Computed values

formula; symmetry; case; method; remark; calculated VBM–CBM gap [eV]; experimental value
Ag2PdO2; Immm; -; r2SCANh; -; 0.91; -
V13Cr3; Amm2; -; r2SCAN; -; 0.00; -
fcc Gd; -; -; r2SCAN; -; 0.00; Gd (phase not stated): band gap 0 eV (metallic, no gap)
NaTbO2; I41/amd; +1% biaxial strain in the (001) plane, other dimensions held; HISS; -; 5.92; -
CdAlSbTe; R3m; -; HSEsol; -; 1.81; -
Tl4GeBi2S; I-42m; -; HISS; -; 0.00; -
Na2HgGeBr6; R3; -; r2SCAN+rVV10; -; 2.32; -
Li4Ge9O20; C2; -; r2SCAN; -; 3.89; -
K2PuHfTe4; P2/m; -; HSE06; -; 0.00; -
TiWPtAl3; Amm2; -3% uniaxial strain along [010]; HSE06; -; 0.00; -
HePd7Al12; P3m1; spin-unpolarized; r2SCAN; -; 0.00; -
BaCaHgSb2; Cmc21; -; HSE06; -; 0.63; -
ZrSi2; Cmcm; -; WC; -; 0.00; band gap 0 eV (metallic, no gap)
MgCd3ZnS3Se2; P1; P1 ordering, 45% unlike pairs; HISS; -; 2.63; -
Ba4AgF10; R-3m; -; HSE06; -; 1.64; -
AgCuCoSn; Pmmm; -; LAK; -; 0.00; -
Lu2BiO2; I4/mmm; -; mBEEF; -; 0.00; band gap 0 eV (ThCr2Si2 type, a metal, no gap)
ZrTiN; C2/m; -; HSE06; -; 0.00; -
C7H7ClN2; Cc; -; r2SCAN+rVV10; -; 3.54; -
BaSiN2; I-42d; -; HISS; -; 3.83; BaSiN2 (Cmce): band gap 4.1 eV (powder, diffuse reflectance)
K4La3BiS8; R-3m; -; r2SCAN+rVV10; -; 2.92; -
CaMn(SeO4)2; I-4m2; -; GW (G0W0@r2SCAN); -; 5.98; -
SnIBr2; C2/m; under biaxial strain of -3% in the (001) plane, other dimensions fixed; HSE06+D3; -; 2.91; -
Ho2SnI2; R-3m; -; HSE06; 4f levels left out; 0.24; -
Sc2PdAg; Fm-3m; -; AM05; -; 0.00; -
FeCl2; P21; -; HSE06; not the ground state; 3.67; -
K3BrI2; P-3m1; -; HSE06; -; 4.81; -
Tl3PrY2Te6; C2/m; -; HSE06; 4f levels left out; 0.98; -
FeNiPt2; Cmmm; -; HSE06; -; 0.00; -
PrDyS3; Pnma; -; HSE06; 4f levels left out; 1.49; -
TlAtCl4; Fddd; -; r2SCAN+rVV10; -; 1.89; -
Ca3MoO6; P21/c; -; HSE06; -; 3.80; -